compound; space group; system; expt.; theory; remark; result
rhombohedral LiTl(BF₄)₂; R3̄; -; -; r²SCAN shifted to the HSE06 gap with spin–orbit coupling; -; "static refractive index n(0) 1.49; electronic contribution to the dielectric constant 2.22; real part of the complex refractive index at 589 nm 1.50; optical anisotropy Δn in the long-wavelength limit 0.005; optical anisotropy Δn (589 nm) 0.005; Abbe's number 54"
Zr substituting for Mo at the Mo(110)/4H-SiC(0001) interface; -; 1.22 × 10¹⁴ atoms per square centimeter; -; r²SCAN; "the contact is strongly strained; an idealized interface; this method failed its lab check on Si and Ge"; interface segregation energy E_seg with respect to bulk Mo -1.08 eV
trigonal CaMn₂As₂; P3̄m1; -; -; r²SCAN; -; "Mn–As nearest-neighbor distance 2.52 Å; Ca–As nearest-neighbor distance 3.03 Å"
triclinic C₁₂H₁₉Cl₂N₃OPd; P1̄; -; -; r²SCAN+rVV10; -; mh* (6° from b) 20 m₀
monoclinic In₂ZrBr₂Cl₄; C2/m; -; -; r²SCAN+rVV10; -; "number of 5s electrons per indium atom in filled states 2.0; centroid of the occupied In 5s PDOS (E_VBM = 0) -2.02 eV; number of 5p electrons per indium atom in filled states 0.7; number of 4d electrons per zirconium atom in filled states 2.4; number of 4p electrons per bromine atom in filled states 5.3; centroid of the occupied Br 4p PDOS (E_VBM = 0) -2.14 eV"
W2FeB2; P4/mbm; (110) surface, ending in W over 2 Fe; -; r²SCAN; -; work function Φ 4.64 eV
Ti5Ga4; P63/mcm; -; -; r²SCAN; -; magnetic moment 0.27 μB per atom
tetragonal Na₂ZnGe₂Se₆; I4/mcm; -; Na2ZnGe2Se6 (tetragonal): band gap = 2.36 eV; SCAN; -; calculated VBM–CBM gap 1.64 eV
trigonal YAlTeO₆; P3̄1c; -; -; HSE06; -; phonon thermal conductivity in the direction of highest conductivity at 300 K from HSE06 Boltzmann transport calculations 12.70 W m-1 K-1
tetragonal Cs₂CaF₄; I4/mmm; -; -; r²SCAN; -; "E above hull 0.0 meV/atom; atomisation energy per atom 4.49 eV per atom; D_calc 4.23 g/cc"
ScₓMo₁₋ₓN (x = 0.625); Fm3̄m; randomly substituted solid solution; -; r²SCAN; -; E_f -1.54 eV per atom
cubic antiperovskite Sr₃SnO; -; -; -; r²SCAN with spin–orbit coupling; The undoped crystal's own electrons and holes change the coefficient by 10 μV/K or more up to 10¹⁹ per cm³ at 300 K, up to 10¹⁹ at 600 K and up to 10²⁰ at 900 K, and the second set's often at heavier doping and lower temperature too. Those values hang on the gap, and on giving electrons and holes the same relaxation time. r2SCAN usually makes a gap too narrow. HSE06 gives these bands no gap; "thermoelectric power of the undoped crystal at 300 K -24 μV/K; thermoelectric power of the undoped crystal at 600 K -2 μV/K; thermoelectric power of the undoped crystal at 900 K 11 μV/K"
Na2W2O7; Cmc21; -; Na2W2O7 (Cmce): volume = 14.36 Å³/atom (diffraction); r²SCAN; -; mean atomic volume 12.6 Å^3/atom
zircon-type ScAsO4; I41/amd; at 300 K; -; r²SCAN; -; "frequency at which the normalised accumulated lattice thermal conductivity for 100 nm crystallites reaches 50% 128 1/cm; frequency at which the normalised accumulated lattice thermal conductivity for 100 nm crystallites reaches 90% 290 1/cm"
Ca2AuO2I; R-3m; -; -; r²SCAN; -; hole conductivity effective mass (directional harmonic mean) 0.587 m₀
Ti6ZnAl; Pm-3; -; -; PBEsol; without LO-TO splitting; highest Γ-point phonon frequency 320 1/cm
Ca2Pd4Ge3As; P-4m2; -; -; r²SCAN; metallic, and in good metals electrons carry most of the heat; "Pugh ratio (K/G) 5.69; longitudinal wave velocity 4.17 km/s; speed of sound (transverse waves) 1.57 km/s; average speed of sound 1.78 km/s; θ_Debye 199 K; minimum lattice thermal conductivity 0.57 W m-1 K-1"
monoclinic Li₂Tl₂STe₃; C2; +0.5% equibiaxial strain in (001); -; PBEsol; -; softest optical mode frequency at q = 0 (negative if unstable) 36.18 1/cm
orthorhombic Sc₃Pb₇; Cmmm; -; -; PET-OMat-S (machine-learned potential); without LO-TO splitting; highest Γ-point phonon frequency 155 1/cm
tetragonal ScNpTiO₆; P4₂nm; -; -; r²SCAN shifted to the HSE06 gap; -; "optical absorption edge at 1 μm⁻¹ (direct transitions only) 3.14 eV; calculated absorption onset relative to the band gap 0.11 eV; optical absorption edge at 10 μm⁻¹ (direct transitions only) 3.61 eV; α at 589 nm (direct transitions only) 0.00 per μm; ideal solar cell efficiency η (thickness L = 0.5 μm, direct absorption) 3.1 %"
cubic K₃FeF₆; Fm3̄m; -; K3FeF6 (phase not stated): refractive index = 1.416 (at 589 nm); r²SCAN+U shifted to the HSE06 gap; -; "static refractive index n(0) 1.42; electronic contribution to the dielectric constant 2.03; real part of the complex refractive index at 589 nm 1.43; Abbe's number 64; optical absorption edge at 1 μm⁻¹ (direct transitions only) 6.50 eV; calculated absorption onset relative to the band gap 1.08 eV"
cubic Ra₂MgUO₆; Fm3̄m; -; -; r²SCAN shifted to the HSE06 gap; -; "static refractive index n(0) 2.01; electronic contribution to the dielectric constant 4.02; real part of the complex refractive index at 589 nm 2.05; Abbe's number 33; optical absorption edge at 1 μm⁻¹ (direct transitions only) 3.94 eV; calculated absorption onset relative to the band gap 0.11 eV"
InGeS3; C2/m; holes; -; HSE06 with spin–orbit coupling; -; "Seebeck coefficient S at T = 600 K and doping concentration 1e+18 cm⁻³ 680 μV/K; Seebeck coefficient S at T = 600 K and doping concentration 1e+19 cm⁻³ 482 μV/K; Seebeck coefficient S at T = 600 K and doping concentration 1e+20 cm⁻³ 284 μV/K; Seebeck coefficient S at T = 600 K and doping concentration 1e+21 cm⁻³ 90 μV/K"
monoclinic TiMo₂Si₃Ge₃; C2; -; -; HSE06; -; calculated VBM–CBM gap 0.00 eV